First-principles data

When Mg23Y6Te in Fm-3m, no. 225 is calculated with r²SCAN, the elastic shear modulus is 23.0 GPa, the elastic modulus is 58.9 GPa, the Poisson ratio is 0.28, the density ρ is 2.75 g/cc, the bulk modulus B is 44.7 GPa and the universal anisotropy index A^U is 1.5.

We ran r²SCAN on La2MnTiO6 in P21/c and found that its elastic shear modulus is 71 GPa and its elastic modulus is 186 GPa.

When GaCu2Ba in R-3m, no. 166 is calculated with r²SCAN, the elastic shear modulus is 22.5 GPa, the elastic modulus is 59.5 GPa, the Poisson ratio is 0.32, the density ρ is 6.17 g/cc, the bulk modulus B is 54.3 GPa and the universal anisotropy index A^U is 4.3.

We ran r²SCAN on ZnSrGe in P6_3/mmc, no. 194 and found that its elastic shear modulus is 41.3 GPa, its elastic modulus is 97.8 GPa, its Poisson ratio is 0.18, its density ρ is 5.11 g/cc, its bulk modulus B is 49.7 GPa and its universal anisotropy index A^U is 0.43.

We ran r²SCAN on BeCo in Pm-3m, no. 221 and found that its elastic shear modulus is 120 GPa and its elastic modulus is 302 GPa.

We ran r²SCAN on ScTa5C5 in C2/m and found that its elastic shear modulus is 178 GPa and its elastic modulus is 440 GPa.

When In3AsSe2 in P3m1 is calculated with r2SCAN+rVV10, the elastic shear modulus is 18 GPa and the elastic modulus is 45 GPa.

When RuCoS4 in P2_1/c, no. 14 is calculated with r²SCAN, the elastic shear modulus is 99.3 GPa, the elastic modulus is 241 GPa, the Poisson ratio is 0.22, the density ρ is 5.47 g/cc, the bulk modulus B is 141 GPa and the universal anisotropy index A^U is 0.36.

We ran r²SCAN on ScB3O6 in Ibam, no. 72 and found that its elastic shear modulus is 74 GPa and its elastic modulus is 192 GPa.

We ran r²SCAN on alpha-dimanganese silicate and found that its elastic shear modulus is 51 GPa and its elastic modulus is 135 GPa. In experiments on it, the shear modulus is 54.6 GPa (ultrasonic resonance).

We ran r²SCAN on In4Ba3O9 in R32, no. 155 and found that its elastic shear modulus is 47.8 GPa, its elastic modulus is 127 GPa, its Poisson ratio is 0.32, its density ρ is 6.83 g/cc, its bulk modulus B is 121 GPa and its universal anisotropy index A^U is 1.1.

We ran r²SCAN on filled skutterudite Pt4LaGe12 and found that its elastic shear modulus is 23.4 GPa, its elastic modulus is 65.9 GPa, its Poisson ratio is 0.41, its density ρ is 9.16 g/cc, its bulk modulus B is 118 GPa and its universal anisotropy index A^U is 1.2.

When ZnPtNiCa2 in Imm2, no. 44 is calculated with r²SCAN, the elastic shear modulus is 33.7 GPa, the elastic modulus is 88.2 GPa, the Poisson ratio is 0.31, the density ρ is 6.67 g/cc, the bulk modulus B is 75.3 GPa and the universal anisotropy index A^U is 0.34.

We ran r²SCAN on RuLi3O4 in P2/c, no. 13 and found that its elastic shear modulus is 64.8 GPa, its elastic modulus is 160 GPa, its Poisson ratio is 0.23, its density ρ is 4.35 g/cc, its bulk modulus B is 98.8 GPa and its universal anisotropy index A^U is 0.54.

When C7H7CaNO6 in C2/c, no. 15 is calculated with r2SCAN+rVV10, the elastic shear modulus is 11.3 GPa, the elastic modulus is 29.5 GPa, the Poisson ratio is 0.30, the density ρ is 1.80 g/cc, the bulk modulus B is 15.8 GPa and the universal anisotropy index A^U is 7.1.

When NpRu2 in Fd-3m is calculated with r²SCAN, the elastic shear modulus is 26.0 GPa, the elastic modulus is 74.2 GPa, the Poisson ratio is 0.43, the density ρ is 13.8 g/cc, the bulk modulus B is 168 GPa and the universal anisotropy index A^U is 1.2.

We ran r²SCAN on TaHfC2 in R-3m, no. 166 and found that its elastic shear modulus is 220 GPa and its elastic modulus is 529 GPa. In experiments on TaHfC2 (alloy, Fm-3m), the Young's modulus is 559.3 GPa.

When Pt3Ni4Fe in Immm, no. 71 is calculated with r²SCAN, the elastic shear modulus is 96.3 GPa, the elastic modulus is 253 GPa, the Poisson ratio is 0.31, the density ρ is 14.3 g/cc, the bulk modulus B is 227 GPa and the universal anisotropy index A^U is 0.50.

When HfZr3BN3 in Pm-3m is calculated with r²SCAN, the elastic shear modulus is 163 GPa, the elastic modulus is 398 GPa, the Poisson ratio is 0.22, the density ρ is 8.39 g/cc, the bulk modulus B is 239 GPa and the universal anisotropy index A^U is 0.07.

We ran r²SCAN on Ag3Sc3TiS8 in R-3m and found that its elastic shear modulus is 13.2 GPa, its elastic modulus is 37.2 GPa, its Poisson ratio is 0.41, its density ρ is 4.17 g/cc, its bulk modulus B is 67.0 GPa and its universal anisotropy index A^U is 39.

When rhombohedral Th2Fe7 in R-3m is calculated with r²SCAN, the elastic shear modulus is 53 GPa and the elastic modulus is 138 GPa.

We ran r²SCAN on Ca3YGa4 in P4/mmm and found that its elastic shear modulus is 30.4 GPa, its elastic modulus is 75.2 GPa, its Poisson ratio is 0.24, its density ρ is 4.25 g/cc, its bulk modulus B is 47.4 GPa and its universal anisotropy index A^U is 1.9.

When Zr6Co16Ge7 in Fm-3m is calculated with r²SCAN, the elastic shear modulus is 102 GPa, the elastic modulus is 256 GPa, the Poisson ratio is 0.26, the density ρ is 8.56 g/cc, the bulk modulus B is 175 GPa and the universal anisotropy index A^U is 0.01.

When Ni4SnAs3 in P-6m2 is calculated with r²SCAN, the elastic shear modulus is 53 GPa and the elastic modulus is 141 GPa.